Computed values

TaSi2 in I4/mmm by r²SCAN -> bulk elastic modulus 192 GPa [observed: TaSi2 (P6422): bulk modulus = 192.5 GPa (295 K, resonant ultrasound spectroscopy)]
BaFePtO6 in P-31c, spins alternating (0001) planes by DFT-LDA (remark: doubtful: it includes the strain energy of another functional's geometry) -> energy relative to the ferromagnetically initialized state 16.94 meV per Fe atom
AgAu2Cu5 in Cmmm by MS1 -> electronic DOS in a window of about ±0.4 eV centered on the Fermi energy 0.267 states/eV per atom
ordered InP0.4As0.6 in R3m by GGA-PBEsol -> bulk elastic modulus 60 GPa
CuMn2O5 in Cc by HSE -> calculated energy gap 1.5 eV
CrTiMoO6 in P-421m by r²SCAN+U -> bulk elastic modulus 229 GPa
cubic KZnF3(100) grown on tetragonal BaTiO3(100) by r²SCAN+rVV10 -> work per unit area to separate the interface into two free surfaces 2.00 J/m2, closest atomic contact across the interface 1.98 angstrom, interface dipole (ID) 2.58 eV
Sc3Si5/SiGe(110) stack by r²SCAN with HSE06 band edges -> Schottky barrier to the conduction band 0.677 eV, Schottky barrier to the valence band 0.358 eV
HgIn4P4S in R3m, S vacancy, at the allowed chemical potentials that minimize its formation energy by r²SCAN+rVV10 with HSE06 band edges -> defect formation energy E^f for a mid-gap Fermi level 1.03 eV
SrVO3/AlN(000-1) stack by r²SCAN -> interfacial energy γ -2.07 J/m2
hexagonal gallium nitride, defect pair of P incorporated on the N sublattice and S incorporated on the N sublattice by r²SCAN -> binding energy Eb for P_N^{×} + S_N^{•} -> (P_N-S_N)^{•} (positive if bound) -0.03 eV
Ti4O5 in I4/m by r²SCAN (remark: without LO-TO splitting) -> top zone-centre optical mode 605 cm-1
La2MnPd3Ge4 in P-4m2 by r²SCAN -> lanthanum electric field gradient (Vzz) 4.39 ×10²¹ V/m², asymmetry parameter of the electric field gradient at La 0.04, modulus of the lanthanum nuclear quadrupole coupling e²Qq/h 21.8 MHz, highest-frequency La NQR line 4.68 MHz, manganese electric field gradient (Vzz) -0.22 ×10²¹ V/m², asymmetry parameter of the electric field gradient at Mn 0.00
Rb2BaAcF8 in I-4m2 by HSE -> magnitude of the largest F magnetic moment within atomic spheres 0.13 μ_B
stannous sulfate in P-1 by r²SCAN+rVV10 -> 5s orbital population per Sn atom (occupied states) 1.8, DOS-weighted average of E − E_VBM over occupied Sn 5s states -3.28 eV, 5p orbital population per Sn atom (occupied states) 1.0, DOS-weighted average of E − E_VBM over occupied Sn 5p states -4.52 eV, 3p orbital population per S atom (occupied states) 1.2, DOS-weighted average of E − E_VBM over occupied S 3p states -7.26 eV
RbIrS2 in P-3m1 by RPA@r²SCAN -> formation enthalpy -0.9 eV atom⁻¹
PrY3H6 in P-3m1 by r²SCANh -> D_calc 4.77 g/cm3, E_hull (compound itself excluded from the hull) 12 meV/atom
Sc2FeIr9 in P4/mmm by r²SCAN -> ρ × λ (worst axis) 14.1 ×10⁻¹⁶ Ω m²
Li4SrCu3F12 in Im-3 by r²SCAN+U -> opposite-spin valence band edge below the VBM 0.31 eV, opposite-spin conduction band edge above the CBM 2.84 eV
Li3Cu2O4 in C2/m by r²SCAN -> average volume per atom 10 Å^3/atom [observed: volume = 9.74 Å³/atom (diffraction)]
Ba2MnTaO6 in C2/c by r²SCAN+U -> net spin moment 0.0 μ_B/atom
SrAl2Se2S2 in Cccm, calculated at 600 K by r²SCAN+rVV10 -> lattice thermal conductivity κL in the a direction 2.2 W/mK, b-axis lattice thermal conductivity 1.1 W/mK, κph ∥ c 0.98 W/mK
C8H5F in P21 by r²SCAN+rVV10 -> elastic stiffness constant C46 0.0 GPa
YInSe2 in R-3m, p-type transport by r²SCAN+SOC (remark: The undoped crystal's own electrons and holes change the coefficient by 10 μV/K or more up to 10¹⁸ per cm³ at 900 K, and the second set's often at heavier doping and lower temperature too. Those values hang on the gap, and on giving electrons and holes the same relaxation time. r2SCAN usually makes a gap too narrow. HSE06 gives these bands a gap of 1.15 eV) -> largest ratio of power factor to scattering time at 300 K 2.3 ×10¹⁰ W/(m K² s), largest ratio of power factor to scattering time at 600 K 6.2 ×10¹⁰ W/(m K² s), largest ratio of power factor to scattering time at 900 K 11 ×10¹⁰ W/(m K² s)